Computed values

GaGeBr₃ [R3c, #161] | vdW-DF-cx | computed band gap 1.35 eV
Y₂ZrO₄S [R-3m, #166] | HSE06 | computed band gap 4.64 eV
Sr₃LaP₃ [Cc, #9] | r2SCAN | computed band gap 1.48 eV
Na₂Nb₄O₁₁ [P1, #1], start: r²SCAN | GW (G0W0@r2SCAN) | computed band gap 3.78 eV; vs experimental value: Na2Nb4O11 (C2/c): band gap 3.6 eV (powder)
ordered Si₀.₅Ge₀.₅ [P-6m2, #187], ε_biax = -1.2% in the (10-10) plane | GW (G0W0@PBE) | computed band gap 0.66 eV; vs experimental value: Si0.5Ge0.5 (alloy, amorphous): optical gap 1.43 eV (film, hydrogenated a-Si,Ge:H, about 50 at.% Ge, magnetron sputtered, Tauc plot)
InHgO [Cmme, #67], external pressure of 9 GPa | WC (remark: doubtful) | computed band gap 0.00 eV
ZrGe₂SiO₈ [C2, #5], ε_biax = +3% in the (001) plane | PBE | computed band gap 4.17 eV
LiAlH4 [P21/c] | HSE06 | computed band gap 4.70 eV
Cs3Au3Bi2 [R-3m] | r2SCAN+rVV10 | computed band gap 1.27 eV
antifluorite Li₂Te | PBEsol | computed band gap 2.35 eV
BaReO4Cl [I-4] | HSE06 | computed band gap 4.88 eV
SrLuAlO₄ [I4mm, #107] | HSE06 | computed band gap 5.49 eV
Ba₂Sn [Pnma, #62] | r2SCAN+rVV10 | computed band gap 0.23 eV
K₂PdBr₄ [P4/mmm, #123] | DD-r2SCANH with spin-orbit coupling | computed band gap 3.95 eV; vs experimental value: optical gap 1.82 eV (single crystal, 8 K, optical absorption)
KSbO₂ [C2/c, #15] | HSE06 | computed band gap 2.82 eV
Ga₃Si₂HSe₃ [P-3m1, #164] | DD-r2SCANH with spin-orbit coupling | computed band gap 2.32 eV